PET-OMAD-S (machine-learned potential) gives tetragonal Al₄PAs₃ in I-42m (remark: without LO-TO splitting) a highest phonon wavenumber at q = 0 (without LO–TO splitting) of 401 cm^-1. DFT-PBEsol gives tetragonal Rb₂MoF₄Br₂ in I4/mmm (remark: without LO-TO splitting) a highest phonon wavenumber at q = 0 (without LO–TO splitting) of 579 cm^-1. PBEsol+SOC gives GeSi7 in Cm (-2.4% biaxial strain in the (001) plane) (remark: without LO-TO splitting) a highest phonon wavenumber at q = 0 (without LO–TO splitting) of 521 cm^-1. rigid-ion Morse (force field) predicts that orthorhombic SnGeO₄ in Cmmm (remark: without LO-TO splitting) has a highest phonon wavenumber at q = 0 (without LO–TO splitting) of 917 cm^-1. DFT-r2SCAN gives Zn2TiO4 in Imma (remark: without LO-TO splitting) a highest phonon wavenumber at q = 0 (without LO–TO splitting) of 688 cm^-1. Experiment gives Zn2TiO4 (alloy, Fd-3m) a highest zone-centre phonon of 721 cm⁻¹ (295 K, polarized Raman). r2SCAN+rVV10 predicts that monoclinic BaLaGaS₄ in P2₁/m (remark: has imaginary modes; without LO-TO splitting) has a highest phonon wavenumber at q = 0 (without LO–TO splitting) of 385 cm^-1. DFT-r2SCAN predicts that orthorhombic Nb₂SbO₇F in Cmmm (remark: has imaginary modes; without LO-TO splitting) has a highest phonon wavenumber at q = 0 (without LO–TO splitting) of 860 cm^-1. DFT-PBEsol gives orthorhombic Ti₂N in Cmcm (remark: without LO-TO splitting) a highest phonon wavenumber at q = 0 (without LO–TO splitting) of 639 cm^-1. DFT-PBEsol predicts that SnGe4Si7 in P3m1 (remark: without LO-TO splitting) has a highest phonon wavenumber at q = 0 (without LO–TO splitting) of 466 cm^-1. PET-MAD-S 1.6 (machine-learned potential) predicts that cubic Nb₃Ta in Fm-3m (remark: without LO-TO splitting) has a highest phonon wavenumber at q = 0 (without LO–TO splitting) of 185 cm^-1. DFT-PBEsol gives monoclinic Cs₂GeSeTe in P2₁/m (remark: without LO-TO splitting) a highest phonon wavenumber at q = 0 (without LO–TO splitting) of 246 cm^-1. r2SCAN+rVV10 gives tetragonal BaSeS₂ in P-42₁m (remark: without LO-TO splitting) a highest phonon wavenumber at q = 0 (without LO–TO splitting) of 365 cm^-1. DFT-PBEsol predicts that orthorhombic Ag₂UO₄ in Cmmm (remark: without LO-TO splitting) has a highest phonon wavenumber at q = 0 (without LO–TO splitting) of 607 cm^-1. DFT-PBEsol predicts that tetragonal CuAu₂In in P4/mmm (remark: without LO-TO splitting) has a highest phonon wavenumber at q = 0 (without LO–TO splitting) of 163 cm^-1. DFT-r2SCAN gives thortveitite-type Sc₂Si₂O₇ (+2.4% biaxial strain in the (001) plane) (remark: without LO-TO splitting) a highest phonon wavenumber at q = 0 (without LO–TO splitting) of 1126 cm^-1. DFT-r2SCAN gives trigonal BaGaPO in P3m1 (remark: without LO-TO splitting) a highest phonon wavenumber at q = 0 (without LO–TO splitting) of 570 cm^-1.